r²SCAN+rVV10 predicts that Ce1 Er1 Rb2 Se4 (P2/m) has a volume per atom of 31.2 Å^3/atom. r²SCAN+rVV10 predicts that ordered Sb₂Te₁.₅Se₁.₅ (P2₁/m) has a volume per atom of 30.7 Å^3/atom. DFT-HSE06 gives Ag1 Al3 As2 Te2 (P-4m2) a volume per atom of 26.6 Å^3/atom. DFT-r2SCAN gives Ag3 Fe1 Pd12 (P4/mmm) a volume per atom of 15.2 Å^3/atom. DFT-r2SCAN predicts that Co1 Cs3 H9 Mg2 (C2/m) has a volume per atom of 15.8 Å^3/atom. PET-OMAD-S (machine-learned potential) predicts that Bi1 Hg1 P1 (P3m1) has a volume per atom of 24.7 Å^3/atom. vdW-DF-cx predicts that Hf1 N2 Nb1 (Pmma) has a volume per atom of 11.1 Å^3/atom. DFT-r2SCAN predicts that C3 Ti2 V1 (Immm) has a volume per atom of 9.7 Å^3/atom. DFT-PBEsol predicts that LaAgCdAs2 (P3m1) has a volume per atom of 23.3 Å^3/atom. DFT-PBEsol gives Au4BSi (C2/m) a volume per atom of 16.4 Å^3/atom. GFN1-xTB (tight binding) gives C1 V2 (P-3m1) a volume per atom of 10.8 Å^3/atom. In the lab, C1 V2 (Pbcn) shows a volume of 10.99 Å³/atom (diffraction). r²SCAN+rVV10 predicts that La2GeAt2 (R-3m) has a volume per atom of 38.8 Å^3/atom.